When Ca₃Au₄ (R3̄) is calculated with DFT (r2SCAN) (remark: metallic, and in good metals electrons carry most of the heat), the K/G is 3.29, the longitudinal sound velocity is 2.97 km/s, the shear-wave speed cs is 1.38 km/s, the average acoustic velocity is 1.56 km/s, the θ_Debye is 163 K and the minimum lattice thermal conductivity is 0.39 W/m-K. We ran DFT (r2SCAN) on Ca₄CoNi₂C₅ (C2/m) and found that its K/G is 2.53, its longitudinal sound velocity is 6.01 km/s, its shear-wave speed cs is 3.06 km/s, its average acoustic velocity is 3.42 km/s, its θ_Debye is 408 K and its minimum lattice thermal conductivity is 1.1 W/m-K. We ran DFT (r2SCAN) on Y2NiZn7 (P-4m2) (remark: metallic, and in good metals electrons carry most of the heat) and found that its K/G is 4.85, its longitudinal sound velocity is 4.14 km/s, its shear-wave speed cs is 1.66 km/s, its average acoustic velocity is 1.88 km/s, its θ_Debye is 217 K and its minimum lattice thermal conductivity is 0.62 W/m-K. We ran DFT (r2SCAN) on Zr₄Co₂In₅ (P2/m) (remark: metallic, and in good metals electrons carry most of the heat) and found that its K/G is 1.64, its longitudinal sound velocity is 4.79 km/s, its shear-wave speed cs is 2.78 km/s, its average acoustic velocity is 3.08 km/s, its θ_Debye is 337 K and its minimum lattice thermal conductivity is 0.77 W/m-K. We ran DFT (r2SCAN) on CuAl₃ (Pnma) (remark: metallic, and in good metals electrons carry most of the heat) and found that its K/G is 2.12, its longitudinal sound velocity is 6.50 km/s, its shear-wave speed cs is 3.50 km/s, its average acoustic velocity is 3.91 km/s, its θ_Debye is 470 K and its minimum lattice thermal conductivity is 1.2 W/m-K. When Y₃PtIn₃Sn₂ (P6̄2m) is calculated with DFT (r2SCAN) (remark: metallic, and in good metals electrons carry most of the heat), the K/G is 2.70, the longitudinal sound velocity is 3.69 km/s, the shear-wave speed cs is 1.84 km/s, the average acoustic velocity is 2.06 km/s, the θ_Debye is 212 K and the minimum lattice thermal conductivity is 0.49 W/m-K. We ran r²SCAN+U on NiGa₂MoO₆ (C2/c) and found that its K/G is 2.79, its longitudinal sound velocity is 6.78 km/s, its shear-wave speed cs is 3.34 km/s, its average acoustic velocity is 3.75 km/s, its θ_Debye is 499 K and its minimum lattice thermal conductivity is 1.5 W/m-K. We ran r²SCAN+U on GaTiV₂O₆ (R3) and found that its K/G is 2.80, its longitudinal sound velocity is 7.74 km/s, its shear-wave speed cs is 3.81 km/s, its average acoustic velocity is 4.27 km/s, its θ_Debye is 586 K and its minimum lattice thermal conductivity is 1.8 W/m-K. We ran DFT (r2SCAN) on Tb₃O₂(SeO₃)₂Cl (Pnma) and found that its K/G is 2.21, its longitudinal sound velocity is 4.54 km/s, its shear-wave speed cs is 2.41 km/s, its average acoustic velocity is 2.69 km/s, its θ_Debye is 320 K and its minimum lattice thermal conductivity is 0.83 W/m-K. We ran DFT (r2SCAN) on PdGaAl₄ (I4₁/amd) (remark: metallic, and in good metals electrons carry most of the heat) and found that its K/G is 1.91, its longitudinal sound velocity is 6.15 km/s, its shear-wave speed cs is 3.42 km/s, its average acoustic velocity is 3.81 km/s, its θ_Debye is 436 K and its minimum lattice thermal conductivity is 1.1 W/m-K. When MgZrInGa (Pmmm) is calculated with DFT (r2SCAN) (remark: metallic, and in good metals electrons carry most of the heat), the K/G is 1.47, the longitudinal sound velocity is 5.07 km/s, the shear-wave speed cs is 3.03 km/s, the average acoustic velocity is 3.35 km/s, the θ_Debye is 370 K and the minimum lattice thermal conductivity is 0.85 W/m-K. We ran DFT (r2SCAN) on CaMg₂Ag₂Sn₂ (R3̄m) (remark: metallic, and in good metals electrons carry most of the heat) and found that its K/G is 1.81, its longitudinal sound velocity is 3.95 km/s, its shear-wave speed cs is 2.23 km/s, its average acoustic velocity is 2.48 km/s, its θ_Debye is 259 K and its minimum lattice thermal conductivity is 0.58 W/m-K. We ran r²SCAN+rVV10 on Sr6As3P (P21/c) and found that its K/G is 2.82, its longitudinal sound velocity is 3.73 km/s, its shear-wave speed cs is 1.83 km/s, its average acoustic velocity is 2.06 km/s, its θ_Debye is 189 K and its minimum lattice thermal conductivity is 0.39 W/m-K. When TaNTe (R3̄m) is calculated with r²SCAN+rVV10 (remark: metallic, and in good metals electrons carry most of the heat), the K/G is 2.24, the longitudinal sound velocity is 3.26 km/s, the shear-wave speed cs is 1.73 km/s, the average acoustic velocity is 1.93 km/s, the θ_Debye is 216 K and the minimum lattice thermal conductivity is 0.53 W/m-K. When Sc4InGeN2 (P-6m2) is calculated with DFT (r2SCAN) (remark: metallic, and in good metals electrons carry most of the heat), the K/G is 1.46, the longitudinal sound velocity is 6.70 km/s, the shear-wave speed cs is 4.01 km/s, the average acoustic velocity is 4.44 km/s, the θ_Debye is 522 K and the minimum lattice thermal conductivity is 1.3 W/m-K. We ran DFT (r2SCAN) on SrGaGe (P3m1) (remark: metallic, and in good metals electrons carry most of the heat) and found that its K/G is 1.28, its longitudinal sound velocity is 4.47 km/s, its shear-wave speed cs is 2.77 km/s, its average acoustic velocity is 3.05 km/s, its θ_Debye is 311 K and its minimum lattice thermal conductivity is 0.65 W/m-K. Experimentally, SrGaGe (alloy, P6/mmm) has a Debye temperature of 250 K (calorimetric, T^3 term of normal-state low-temperature heat capacity). We ran DFT (r2SCAN) on Ba₆W₂ON₆ (R3̄) and found that its K/G is 2.21, its longitudinal sound velocity is 3.74 km/s, its shear-wave speed cs is 1.99 km/s, its average acoustic velocity is 2.22 km/s, its θ_Debye is 235 K and its minimum lattice thermal conductivity is 0.54 W/m-K. When ZnBeGe₂N₄ (I4̄) is calculated with DFT (r2SCAN), the K/G is 1.58, the longitudinal sound velocity is 8.05 km/s, the shear-wave speed cs is 4.72 km/s, the average acoustic velocity is 5.23 km/s, the θ_Debye is 717 K and the minimum lattice thermal conductivity is 2.1 W/m-K. When Y6Ni2Zn (Immm) is calculated with DFT (r2SCAN) (remark: metallic, and in good metals electrons carry most of the heat), the K/G is 2.40, the longitudinal sound velocity is 4.13 km/s, the shear-wave speed cs is 2.14 km/s, the average acoustic velocity is 2.40 km/s, the θ_Debye is 245 K and the minimum lattice thermal conductivity is 0.55 W/m-K. When ScHfCuZn (P4mm) is calculated with DFT (r2SCAN) (remark: metallic, and in good metals electrons carry most of the heat), the K/G is 2.39, the longitudinal sound velocity is 4.42 km/s, the shear-wave speed cs is 2.29 km/s, the average acoustic velocity is 2.56 km/s, the θ_Debye is 294 K and the minimum lattice thermal conductivity is 0.74 W/m-K. When Pt₂Cu₃Zn₃ (Pmmm) is calculated with DFT (r2SCAN) (remark: metallic, and in good metals electrons carry most of the heat), the K/G is 2.95, the longitudinal sound velocity is 4.51 km/s, the shear-wave speed cs is 2.18 km/s, the average acoustic velocity is 2.45 km/s, the θ_Debye is 309 K and the minimum lattice thermal conductivity is 0.89 W/m-K. When ZrRuRhGa (F4̄3m) is calculated with DFT (r2SCAN) (remark: metallic, and in good metals electrons carry most of the heat), the K/G is 2.10, the longitudinal sound velocity is 5.85 km/s, the shear-wave speed cs is 3.16 km/s, the average acoustic velocity is 3.52 km/s, the θ_Debye is 422 K and the minimum lattice thermal conductivity is 1.1 W/m-K. We ran r²SCAN+U on Ga₂AlVO₆ (C2/c) and found that its K/G is 2.28, its longitudinal sound velocity is 7.85 km/s, its shear-wave speed cs is 4.13 km/s, its average acoustic velocity is 4.62 km/s, its θ_Debye is 632 K and its minimum lattice thermal conductivity is 1.9 W/m-K. When FeCl₂ (C2/m) is calculated with r²SCAN+U+rVV10, the K/G is 2.87, the longitudinal sound velocity is 3.45 km/s, the shear-wave speed cs is 1.68 km/s, the average acoustic velocity is 1.89 km/s, the θ_Debye is 202 K and the minimum lattice thermal conductivity is 0.49 W/m-K. Experiment gives FeCl2 (R-3m) a Debye temperature of 200 K (effective value, from Fe-57 second-order Doppler shift, Mössbauer thermal shift).